compound  space group  case  theory  result  measured
CdLuCsTe₃  #63  holes  HSE06+SOC  maximum PF/τ at room temperature 4.0 ×10¹⁰ W/(m K² s); maximum PF/τ at 600 K 10 ×10¹⁰ W/(m K² s); maximum PF/τ at 900 K 17 ×10¹⁰ W/(m K² s)  -
Cu₂RbI₃  #63  -  r2SCAN+rVV10  formation energy -0.69 eV/atom  -
Ca₃TeS₂  #71  -  r2SCAN+rVV10  V_zz(Te) 5.07 ×10²¹ V/m²; EFG asymmetry (Te) 0.13; V_zz(S) 0.84 ×10²¹ V/m²; EFG asymmetry (S) 0.89; S quadrupolar coupling magnitude 1.41 MHz; highest-frequency S NQR line 0.793 MHz  -
Ni3Cd2Sn  P6/mmm  -  r2SCAN  compression modulus 116 GPa  -
MnCuLa₂O₅  #187  -  r2SCAN+U  ρ 5.49 g cm⁻³; density of states at the Fermi level 0.01 per eV per atom  -
Zn₂Hg₂Cd₃Te₇  #160  -  PET-OMat-S (machine-learned potential)  compression modulus 36 GPa  -
Cu₄PtLa₂Ge₃  #115  -  r2SCAN  ρ 8.68 g cm⁻³  -
HfZnF₆  #225  electrons in the conduction band  HSE06+SOC  absolute Seebeck coefficient S(T = 600 K) at doping level N = 1e+18 cm⁻³ -513 μV K⁻¹; absolute Seebeck coefficient S(T = 600 K) at doping level N = 1e+19 cm⁻³ -316 μV K⁻¹; absolute Seebeck coefficient S(T = 600 K) at doping level N = 1e+20 cm⁻³ -136 μV K⁻¹  -
Ba2YInO5  Cmc21  at 300 K  r2SCAN  median free path of the heat carriers 12 nm; median speed of heat-carrying phonons 2.1 km s⁻¹; κ-weighted median phonon relaxation time 5.9 ps  -
RuBr₂Cl₂  #65  -  r2SCAN+rVV10  formation energy -0.59 eV/atom  -
Co₃Si  #225  -  LDA  DOS near E_F (about ±0.2 eV) 1.835 states/eV per atom; mean Fermi speed 1.666 10⁵ m/s; electron spin polarization in an energy window around E_F -73.77 %; max. atomic spin moment m_s 1.365 μ_B  -
NbW2Mo3  Amm2  -  HSE06  DOS near E_F (about ±0.2 eV) 0.380 states/eV per atom  -
ordered Ge₀.₇₅Si₀.₂₅  #115  V_Si⁰ center, Si-rich  r2SCAN  defect formation energy without geometry optimisation 3.40 eV; variation of the total magnetic moment 0.0 μ_B  -
C₁₈H₁₂N₄  #2  at 2 GPa  rVV10  hole eff. mass (directional harmonic avg.) 0.528 m_0  -
FeCu₄Ge₂S₇  #5  -  r2SCAN  highest magnetic moment on any atom 3.20 μ_B; saturation magnetization 0.00 T; E(lowest non-FM order) − E(FM) -6 meV per magnetic atom  -
La2PdCu4Ge3  P-4m2  -  r2SCAN  modulus of rigidity (G) 38.7 GPa; Young's modulus 103 GPa; transverse contraction ratio 0.34; ρ 7.88 g cm⁻³; B 106 GPa; A_U 0.26  -
In₈Ba₈O₁₉  #8  -  r2SCAN  static relative permittivity 15.7  -
cobalt arsenide sulfide  #198  -  r2SCAN  largest linear electro-optic coefficient 0.18 pm/V; largest product of the cubed refractive index and the Pockels coefficient 15.0 pm/V; largest n³r divided by the dielectric constant along the field 0.65 pm/V; refractive index 4.336  -
Sn₂GaIn₄  #166  -  r2SCAN  hyperbolic spectral bandwidth Δ(ħω) 0.00 eV; interband ε_2 averaged over 800–2500 nm 69  -
iron(III) oxyfluoride  #92  -  r2SCAN+U  volume 11.1 A^3/atom  -
full-Heusler GaCo₂Fe  -  +1.5% uniaxial strain along [111]  HSE06  volume 12.4 A^3/atom  unstrained GaCo2Fe (Fm-3m): volume 11.80 Å³/atom (diffraction)
W₂ScTlO₈ (100) surface  #13  -  r2SCAN  E_vac − E_VBM 6.33 eV  -
Pd4Ag3Al  I4/mmm  -  r2SCAN  product of resistivity and electron mean free path along the least favourable axis 16.4 ×10⁻¹⁶ Ω m²  -
In₁₅B₂As₁₅S₆₂F₂  #1  -  HSE06  calculated E_gap 2.49 eV  -
Y₄Si₃  #220  -  HSE06  formation energy -0.83 eV/atom  -
ZnAgPS₄  #82  -  r2SCAN  volume 22.2 A^3/atom  ZnAgPS4 (Pna21): volume 20.59 Å³/atom (diffraction)
SnNiS  #198  -  r2SCAN  formation energy -0.42 eV/atom  -
GaY₃S₆  #36  electrons in the conduction band  HSE06+SOC  absolute Seebeck coefficient S(T = 900 K) at doping level N = 1e+18 cm⁻³ -717 μV K⁻¹; absolute Seebeck coefficient S(T = 900 K) at doping level N = 1e+19 cm⁻³ -518 μV K⁻¹; absolute Seebeck coefficient S(T = 900 K) at doping level N = 1e+20 cm⁻³ -322 μV K⁻¹; absolute Seebeck coefficient S(T = 900 K) at doping level N = 1e+21 cm⁻³ -132 μV K⁻¹  -
Cr₃Al₂CuS₈  #160  -  r2SCAN  formation energy -1.10 eV/atom  -
L12 TaRh3  Pm-3m  Mo substituting for Rh, 1 in 24  r2SCAN  DOS near E_F (about ±0.4 eV) 0.584 states/eV per atom  -
ZnCa₂Sb₂  #72  -  r2SCAN+rVV10  lattice vibrational free energy at 50 K 23 meV atom⁻¹; lattice vibrational free energy at 100 K 18 meV atom⁻¹; lattice vibrational free energy at 200 K -7 meV atom⁻¹; lattice vibrational free energy at 298 K -42 meV atom⁻¹; lattice vibrational free energy at 600 K -196 meV atom⁻¹; lattice vibrational free energy at 1000 K -459 meV atom⁻¹  -
film of cubic ZnS(110) on tetragonal Bi₂O₂Se(103)  -  -  r2SCAN+rVV10  work of separation W_sep 0.611 J m⁻²; shortest interfacial contact distance 1.97 Å; interface dipole 0.744 eV  -